{"formula": "monoclinic sodium antimony disulfide", "sg": "C2/c, No. 15", "case": "starting from the C2/c structure", "xc": "HSE06@PBE", "calculated smallest valence-to-conduction band gap at the same k-point [eV]": 1.444, "measured": "NaSbS2 (alloy, Fm-3m): smallest direct gap 2.0 eV (film, optical absorption)"}